We ran DFT (r2SCAN) on HfMn6Sn6 (space group P6/mmm) and found that its highest magnetic moment on any atom is 3.59 μ_B, its saturation magnetization is 0.00 T, its absolute spin polarisation at the Fermi level is 0.00 % and its lowest energy among non-FM spin configurations, referenced to FM is -30 meV per magnetic atom. Measurements on it find an ordered moment of 2.18 μB (for Mn, at 2 K, by neutron diffraction).

We ran DFT (r2SCAN) on La9Gd3OCl34 (space group #6) (remark: the magnetic order is undecided) and found that its highest magnetic moment on any atom is 6.86 μ_B, its saturation magnetization is 0.07 T and its lowest energy among non-FM spin configurations, referenced to FM is -1 meV per magnetic atom.

We ran DFT (r2SCAN) on Cu9Ta8O24 (copper tantalum oxide) (space group #12) (remark: the magnetic order is undecided) and found that its highest magnetic moment on any atom is 0.06 μ_B and its saturation magnetization is 0.02 T.

We ran DFT (r2SCAN) on Cr2ZnGe (chromium zinc germanide) (space group #198) and found that its highest magnetic moment on any atom is 3.36 μ_B, its saturation magnetization is 0.00 T, its absolute spin polarisation at the Fermi level is 7 % and its lowest energy among non-FM spin configurations, referenced to FM is -294 meV per magnetic atom.

We ran r²SCANh on Ba5BiIr4O18 (barium bismuth iridium oxide) (space group #1) (remark: the magnetic order is undecided) and found that its highest magnetic moment on any atom is 1.02 μ_B, its saturation magnetization is 0.03 T and its lowest energy among non-FM spin configurations, referenced to FM is -48 meV per magnetic atom.

When CaZnSnN2 (calcium zinc tin nitride) (space group #166) is calculated with DFT (r2SCAN) (remark: the magnetic order is undecided), the highest magnetic moment on any atom is 0.21 μ_B, the saturation magnetization is 0.00 T, the absolute spin polarisation at the Fermi level is 0.00 % and the lowest energy among non-FM spin configurations, referenced to FM is 0.0 meV per magnetic atom.

When Gd3AlN (gadolinium aluminum nitride) (space group #221) is calculated with DFT (r2SCAN), the highest magnetic moment on any atom is 7.00 μ_B, the saturation magnetization is 2.25 T, the absolute spin polarisation at the Fermi level is 38 % and the lowest energy among non-FM spin configurations, referenced to FM is 11.1 meV per magnetic atom.

We ran r²SCAN+rVV10 on CuNiVO4 (copper nickel vanadium oxide) (space group #74) (remark: the magnetic order is undecided) and found that its highest magnetic moment on any atom is 1.61 μ_B, its saturation magnetization is 0.00 T and its lowest energy among non-FM spin configurations, referenced to FM is -1 meV per magnetic atom.

When Gd4AsSe3 (space group #139) is calculated with DFT (r2SCAN), the highest magnetic moment on any atom is 7.05 μ_B, the saturation magnetization is 0.00 T, the absolute spin polarisation at the Fermi level is 0.00 % and the lowest energy among non-FM spin configurations, referenced to FM is -37 meV per magnetic atom.

We ran r²SCAN+U on xanthiosite (Ni3(AsO4)2) and found that its highest magnetic moment on any atom is 1.71 μ_B, its saturation magnetization is 0.00 T and its lowest energy among non-FM spin configurations, referenced to FM is -8 meV per magnetic atom.

When Sc2B (scandium boride) (space group #164) is calculated with DFT (r2SCAN) (remark: the magnetic order is undecided), the highest magnetic moment on any atom is 0.45 μ_B, the saturation magnetization is 0.00 T, the absolute spin polarisation at the Fermi level is 0.00 % and the lowest energy among non-FM spin configurations, referenced to FM is -3 meV per magnetic atom.

We ran DFT (r2SCAN) on Fe2Se3 (iron selenide) (space group #36) and found that its highest magnetic moment on any atom is 3.40 μ_B, its saturation magnetization is 0.00 T and its lowest energy among non-FM spin configurations, referenced to FM is -506 meV per magnetic atom.

We ran r²SCAN+U on KGdMo2O8 (potassium gadolinium molybdenum oxide) (space group #2) (remark: the magnetic order is undecided) and found that its highest magnetic moment on any atom is 6.87 μ_B, its saturation magnetization is 0.00 T and its lowest energy among non-FM spin configurations, referenced to FM is 0.0 meV per magnetic atom.

We ran hybrid DFT (HSE06) on Cu7Mn4InGe4Se16 (space group #1) and found that its highest magnetic moment on any atom is 4.37 μ_B and its saturation magnetization is 0.28 T.

When FeAl2VO6 (iron aluminum vanadium oxide) (space group #146) is calculated with r²SCAN+U, the highest magnetic moment on any atom is 3.87 μ_B, the saturation magnetization is 0.37 T and the lowest energy among non-FM spin configurations, referenced to FM is -115 meV per magnetic atom.

When ZnFeF4 (space group P2/c) is calculated with r²SCAN+U, the highest magnetic moment on any atom is 3.48 μ_B, the saturation magnetization is 0.00 T and the lowest energy among non-FM spin configurations, referenced to FM is -1 meV per magnetic atom.